## Ge$_{2}$CO$_{2}$ (space group #119), under biaxial strain of -2.4% in the (001) plane, other dimensions fixed
PBE+D3(BJ) results
static permittivity: 9.0

## CdCoTc2O6 (space group Pmc21)
r²SCAN+U results
density: 7.05 g/cm³
energy above competing phases: 48 meV/atom

## LiTi$_{2}$TaS$_{6}$ (space group #164)
r²SCAN+rVV10 results
net moment: 0.00 μB per atom

## TlScS$_{2}$ (space group #194)
DD-r²SCANH with spin-orbit coupling results
calculated band gap: 1.49 eV
experiment: band gap = 1.51 eV (optical)

## LaY (space group P-6m2), +1.2% biaxial strain in the (0001) plane
PET-OMAD-S (machine-learned potential) results
energy relative to the unstrained cell: 1.371 meV/atom
mean in-plane stress, positive in tension: 0.563 GPa

## Bi6Te5SSe3, sheet
HSE06 results
calculated band gap: 1.45 eV

## Ca2YSbO6 (space group R-3)
HSE06 results
energy of formation: -2.74 eV per atom

## YScNi$_{2}$P$_{2}$ (space group #31)
r2SCAN results
energy of formation: -1.21 eV per atom

## TiTaAl$_{2}$ (space group #123)
PET-MAD-S 1.6 (machine-learned potential) results
lowest optical phonon at the zone centre (negative if imaginary): 129.0 cm⁻¹

## PdHg (space group #221)
r2SCAN results
width of the hyperbolic range of photon energy: 0.00 eV
chroma C*: 8
lightness L*: 76
redness a*: 2
yellowness b*: 7
least plasma energy over polarisations: 7.14 eV

## cesium hexafluorogermanate (space group #225)
HSE06 results
calculated least direct gap: 8.62 eV
density: 3.95 g/cm³
experiment: density = 4.1 g/cm³ (298 K)

## BeCdSSe (space group #156)
PET-OMat-S (machine-learned potential) results
remark: without LO-TO splitting
top optical phonon: 503 cm⁻¹